First-principles data

- marcasite FeS₂ (Pnnm, no. 58): r2SCAN elastic constant C11 321 GPa, elastic constant C12 33.6 GPa, elastic constant C13 102 GPa, elastic constant C22 416 GPa, elastic constant C23 38.4 GPa, elastic constant C33 313 GPa
- CuZnGaSe3 (Cm), Zn vacancy: r2SCAN with HSE06 band edges (remark: further charges may be stable) ε(−/2−) − Ev 0.62 eV, Ec − ε(−/2−) 0.57 eV
- tetragonal Ir₄CoAl₅ (P4/mmm, no. 123), +2.4% biaxial strain parallel to (001), zero out-of-plane strain: r2SCAN mean nearest-neighbor separation 2.592 Å, smallest first-neighbour distance of iridium 2.613 Å, longest Ir bond length in the first coordination shell 3.041 Å
- tetragonal Cs₂CuCdCl₆ (I4/mmm, no. 139): r2SCAN+U+rVV10 Cu–Cl nearest-neighbor distance 2.31 Å, Cd–Cl nearest-neighbor distance 2.46 Å, Cs–Cl nearest-neighbor distance 3.56 Å
- rhombohedral LaCuO₃ (R3̄c, no. 167), +1.2% [0001] uniaxial strain: r2SCAN+SOC atomic volume 11.5 Å^3/atom; vs expt.: unstrained LaCuO3 (R-3c): volume 11.54 Å³/atom (diffraction)
- trigonal ZrWSe₃Te (P3m1, no. 156): AM05+SOC (remark: doubtful: a label or description may not fit the structure that was computed) computed band gap 0.00 eV
- monoclinic LaGaTiO₅ (C2/c, no. 15): r2SCAN lanthanum electric field gradient (Vzz) 26.5 ×10²¹ V/m², ηQ(La) 0.05, absolute value of eQV_zz/h at the lanthanum nucleus 132 MHz, highest zero-field quadrupole resonance frequency of the La nuclei 28.3 MHz, gallium electric field gradient (Vzz) 3.04 ×10²¹ V/m², ηQ(Ga) 0.06
- beta-Ga₂O₃, zirconium-hydrogen pair (Zr_Ga–Hᵢ): r2SCAN ε(2+/0) − Ev 2.86 eV
- orthorhombic Mg₂(SeO₃)F₂ (Pnma, no. 62), aluminum atom occupying a magnesium lattice site: r2SCAN with HSE06 band edges no-phonon line energy for hole trapping by the defect in charge state 0 4.60 eV, relaxation energy for hole capture in charge state 0 2.14 eV, ⟨ħω⟩ (h⁺ capture, initial q = 0) 49 meV, lower bound on the electron–phonon coupling strength (Huang–Rhys S) for hole capture at defect charge 0 43.5, crossing-point barrier for nonradiative multiphonon hole capture by the center in charge state 0 0.71 eV, photoluminescence peak energy for radiative recombination of a valence-band hole with the defect in charge state 0 2.46 eV
- YTiIr2Al (I-4m2): r2SCAN L* 75, redness (a*) -2, b* (CIELAB color) -2, CIELAB chroma 3
- cubic Cu₂O (Pn3̄m, no. 224), hydrogen-hydrogen pair (Hᵢ–Hᵢ): HSE06 (remark: the host may rearrange around H_i–H_i(-2)) metastable ε(−/2−) − Ev 1.80 eV, metastable Ec − ε(−/2−) 0.23 eV
- orthorhombic ThTcAl (Pnma, no. 62): r2SCAN imaginary dielectric function ε2 (interband only) at 0.5 eV 57, imaginary dielectric function ε2 (interband only) at 0.75 eV 59, imaginary dielectric function ε2 (interband only) at 1 eV 42, imaginary dielectric function ε2 (interband only) at 1.25 eV 28, imaginary dielectric function ε2 (interband only) at 1.5 eV 23, imaginary dielectric function ε2 (interband only) at 2 eV 27
- monoclinic MgMn₆O₁₂ (Cc, no. 9): r2SCAN+U largest local spin moment inside an integration sphere 3.24 μB, average spin splitting in the highest 1 eV of occupied states 0.024 eV, mean spin splitting ⟨ΔEs⟩ of the empty bands (lowest 1 eV) 0.014 eV
- orthorhombic Y₂Ir₂Ga (Immm, no. 71), neutral gallium vacancy, Ga-rich regime: r2SCAN ΔEf 2.48 eV
- β-Al₂TiO₅: r2SCAN bulk elastic modulus 203 GPa
- orthorhombic CaAgSb (Pnma, no. 62), (010) face, 6.8 Å thin film: LDA surface ionization energy 4.46 eV
- orthorhombic ZrTaMo₄ (Cmmm, no. 65): PET-OMat-S (machine-learned potential) atomic volume 17.0 Å^3/atom
- tetragonal ordered Mg₀.₅Cd₀.₂₅Zn₀.₂₅O (P4̄m2, no. 115): SevenNet-0 (machine-learned potential) Voigt–Reuss–Hill shear modulus 35.06 GPa, polycrystalline Young's modulus (Hill) 95.21 GPa, elastic constant C11 176.9 GPa, elastic constant C12 59.10 GPa, elastic constant C13 100.2 GPa, elastic constant C33 131.6 GPa
- cubic Tl₃VSe₄ (I4̄3m, no. 217), (100) face, terminated by 2 Se over Tl₃V: r2SCAN+rVV10 outward relaxation of surface Se atoms relative to the slab center -0.04 Å
- monoclinic ScTaPt₄ (C2/m, no. 12): r2SCAN DOS at EF with SOC 0.52 per eV per atom, E_coh with spin-orbit coupling 6.24 eV per atom
- hexagonal Tm₂Ni₁₂P₇ (P6̄, no. 174): r2SCAN atomic volume 12.0 Å^3/atom
- monoclinic Ca₂PtZn₂ (C2/m, no. 12): r2SCAN L* 79, redness (a*) -1, b* (CIELAB color) 1, CIELAB chroma 1
- tetragonal Ca₂AlRuO₆ (P4/mmm, no. 123): r2SCAN magnetic moment 0.00 Bohr magnetons per atom
- orthorhombic HfTaIr (Pmmn, no. 59): r2SCAN average partial charge on hafnium by Bader partitioning 1.64 e, average partial charge on tantalum by Bader partitioning 0.51 e, average partial charge on iridium by Bader partitioning -2.14 e
- tetragonal TaFe₂Pt (I4̄m2, no. 119): r2SCAN reflectance at 450 nm 55 %, reflectance at 550 nm 52 %, reflectance at 633 nm 54 %, reflectance at 650 nm 55 %
- BaAuSn3 (I4mm): PBEsol with spin–orbit coupling maximum phonon energy 21 meV
- C10H20I2N2O2Si2 (P21/c): HSE06 computed band gap 4.40 eV
- CrWMn2O8 (C2/m), 2 + 2 superlattice: PBEsol atomic volume 12.7 Å^3/atom
- orthorhombic RbSi₃As₃ (Pbam, no. 55): r2SCAN+rVV10 atomic volume 26.0 Å^3/atom
- Ni4Ga3Al (R3): r2SCAN computed band gap 0.00 eV
- monoclinic Mg₄NiO₅ (C2/m, no. 12), (100) face, 4.3 Å thin film: HSE06 (remark: doubtful) work function Φ 4.17 eV
- SiS (Cmc21): r2SCAN with spin–orbit coupling (remark: The undoped crystal's own electrons and holes change the coefficient by 10 μV/K or more up to 10¹⁹ per cm³ at 600 K and up to 10¹⁹ at 900 K, and the second set's often at heavier doping and lower temperature too. Those values, of which some even have their sign reversed, hang on the gap, and on giving electrons and holes the same relaxation time. r2SCAN usually makes a gap too narrow. HSE06 gives these bands a gap of 0.83 eV) undoped Seebeck coefficient α at 300 K (scattering rate ∝ DOS) -297 μV K⁻¹, undoped Seebeck coefficient α at 600 K (scattering rate ∝ DOS) -157 μV K⁻¹, undoped Seebeck coefficient α at 900 K (scattering rate ∝ DOS) -125 μV K⁻¹